DFT results

GW (G₀W₀@r2SCAN) gives cubic zinc indium sulfide (start: r²SCAN) a computed band gap of 2.66 eV. When ZnIn2S4 (Fd-3m) is measured, the band gap is 2.0 eV (powder, UV-vis absorption edge). DFT-HSE06 predicts that delta-lithium aluminate has a computed band gap of 8.11 eV. DFT-PBE gives rock-salt titanium carbide (applied [110]–[001] shear of +2.25%) a computed band gap of 0.00 eV. DFT-r2SCAN gives BiCuO2 [R-3m] a computed band gap of 0.73 eV. DD-RSH-CAM with spin-orbit coupling gives ordered Ga0.25Al0.75P [P2_1] a computed band gap of 2.65 eV. DFT-HSE06 predicts that NaCu3O2 [Ibam] has a computed band gap of 2.31 eV. r2SCAN+D3(BJ)-ATM predicts that Al2InBAs4 [R3m] has a computed band gap of 0.00 eV. GW (G₀W₀@PBE) predicts that zinc-blende indium phosphide (under 2 GPa) has a computed band gap of 1.46 eV. In the lab, InP (zinc blende, F-43m) at ambient pressure shows a band gap of 1.34 eV (300 K). r2SCAN+D3(BJ) gives α-gallium nitride (-1.5% equibiaxial strain in (0001)) a computed band gap of 2.59 eV. Experimentally, unstrained GaN (hexagonal, P63mc) has a band gap of 3.5 eV (0 K). DFT-HSE06 gives CdNa2Se2 [Iba2] a computed band gap of 2.34 eV. r2SCAN+rVV10 predicts that BiPtBa [P2_13] has a computed band gap of 0.00 eV. DFT-HSE06 predicts that B-type holmium oxide (remark: 4f levels left out) has a computed band gap of 5.63 eV. In the lab, Ho2O3 (Ia-3) shows a band gap of 5.42 eV. DFT-HSE06 gives wurtzite boron phosphide [P6_3mc] (-3.6% (11-20) biaxial strain, out-of-plane dimension fixed) a computed band gap of 1.00 eV. As measured, unstrained BP (F-43m) has a band gap of 2.2 eV (powder, optical spectroscopy). DFT-PBE gives rock-salt lithium hydride a computed band gap of 3.15 eV. HSE06+D3(BJ) predicts that a (110) slab of LiGe2N3 [Cmc2_1] (14.3 Å thick layer) has a computed band gap of 3.89 eV. Experimentally, LiGe2N3 (Cmc21) has an optical gap of 3.9 eV (at room temperature, by diffuse reflectance, on a powder). DFT-HSE06 predicts that GaAgSiTe4 [I-4] has a computed band gap of 2.02 eV. DFT-HSE06 gives AgLuS2 [I4_1md] a computed band gap of 1.90 eV. DFT-HSE06 gives CoCuSr2O5 [I4mm] a computed band gap of 0.00 eV. DFT-r2SCAN gives ZrSnO3 [R3m] (-1% equibiaxial strain in (0001)) a computed band gap of 3.23 eV. DFT-r2SCAN gives rock-salt scandium nitride [Fm-3m] (under 2 GPa) a computed band gap of 0.31 eV. In the lab, ScN (Fm-3m) at ambient pressure shows a band gap of 0.9 eV. GW (G₀W₀@PBE) gives ordered Ga0.25Al0.75Sb0.5As0.5 [P-4m2] a computed band gap of 1.46 eV. HSEsol gives ordered Ga0.5Sc0.5N [P3m1] (lattice parameters set to GaAlN2 values) a computed band gap of 4.49 eV. r2SCAN+U gives trivanadium pentoxide (V3O5) [P2/c] a computed band gap of 0.56 eV. In experiments on it, the optical gap is 0.62 eV (monoclinic, low-temperature, below the 430 K transition, optical data). DFT-HSE06 predicts that TiCrNaS4 [Pm] has a computed band gap of 1.12 eV. HSE06@PBE predicts that In2AlP2As [P3m1] (at 2 GPa) has a computed band gap of 1.71 eV. G0W0 with spin-orbit coupling gives NbSe2Cl2 [C2/m] a computed band gap of 1.83 eV. r2SCAN+rVV10 predicts that rhenium hexafluoride (ReF6) [R-3m] has a computed band gap of 0.49 eV. an optimally tuned hybrid predicts that ErSc3O6 [Ibca] (remark: 4f levels left out) has a computed band gap of 6.58 eV. DD-r2SCANH with spin-orbit coupling gives Hf2LaNaO6 [R3] a computed band gap of 6.68 eV. DFT-HSE06 predicts that SrSnC2O6 [R3m] has a computed band gap of 3.74 eV. DFT-PBE gives rock-salt rubidium fluoride a computed band gap of 5.52 eV. When RbF (Fm-3m) is measured, the band gap is 10.0 eV (cubic NaCl). DFT-HSE06 gives Y2K2As2O [I4/mmm] a computed band gap of 0.54 eV.